Computed values

TlInS2-II [R-3m] | DFT-PBEsol | volume 23 Å³/atom; vs experiment: volume 23.39 Å³/atom (diffraction)
β-GaS [P63/mmc, No. 194] | r2SCAN+rVV10 | energy of formation -0.8 eV/atom; vs experiment: formation enthalpy -209.3 kJ/mol (298 K)
Ni3Cu2Al [C2/m, No. 12] | TASK | density of states within about 0.2 eV of the Fermi level 0.411 states/eV per atom
La2FeZnC [P4/mmm, No. 123] | DFT (r2SCAN) | field gradient Vzz (La) -31.9 ×10²¹ V/m² | field gradient's asymmetry (La) 0.07 | quadrupole coupling size (La) 159 MHz | highest NQR line (La) 34.0 MHz | field gradient Vzz (Fe) -13.3 ×10²¹ V/m² | field gradient's asymmetry (Fe) 0.00
LaMn4O(BO3)3 [Cm] | r2SCAN+U | distance to the next valence band of its spin 0.21 eV
SrAu2InAl [I-4m2, No. 119] | DFT (r2SCAN) (remark: metallic, and in good metals electrons carry most of the heat) | bulk over shear modulus 3.28 | longitudinal sound speed 3.41 km/s | transverse sound speed 1.59 km/s | mean sound speed 1.79 km/s | Debye temperature 186 K | minimum lattice thermal conductivity 0.45 W/(m K)
La3MgAlS7(11-20) [P63, No. 173], outermost layer La, subsurface LaS2 | DFT (r2SCAN) | computed gap at face 2.62 eV
Sr2ZnBiP [P21/m, No. 11], H at an interstitial site | r2SCAN+rVV10 with HSE06 band edges | transition level above valence band (+1/0) 0.00 eV | transition level below conduction band (+1/0) 0.83 eV | transition level above valence band (0/-1) 0.01 eV | transition level below conduction band (0/-1) 0.83 eV
Rb4MgP2 [R-3m, No. 166] | DFT (LDA) (remark: without LO-TO splitting) | top optical phonon 471 cm-1
Zr6IrGa2 [P-62m] | DFT (r2SCAN) | reflectance (450 nm) 53 % | reflectance (550 nm) 51 % | reflectance (633 nm) 53 % | reflectance (650 nm) 53 %
Y2(CN2)3 [C2/m], interstitial Cu | r2SCAN with HSE06 band edges | transition level above valence band (+2/+1) 0.43 eV | transition level below conduction band (+2/+1) 3.14 eV | transition level above valence band (+1/0) 2.65 eV | transition level below conduction band (+1/0) 0.92 eV | transition level above valence band (0/-1) 3.04 eV | transition level below conduction band (0/-1) 0.53 eV
Pd3CuS [P21, No. 4] | DFT (r2SCAN) | mean Bader charge (Pd) 0.02 e | mean Bader charge (Cu) 0.33 e | mean Bader charge (S) -0.38 e
CsBaP [P4/nmm, No. 129] | PET-OMat-S+D3(BJ) (machine-learned potential) (remark: without LO-TO splitting) | top optical phonon 190 cm-1
Ru2I3Cl3 [Pm, No. 6] | r2SCAN+rVV10 | volume 28 Å³/atom
PdCu [R-3m] | DFT (r2SCAN) | resistivity times mean free path along worst axis 12.6 ×10⁻¹⁶ Ω m²
Ca4PtN [C2/c, No. 15] | DFT (r2SCAN) | states at Fermi level with spin-orbit coupling 0.40 per eV per atom | cohesive energy with spin-orbit coupling 3.79 eV/atom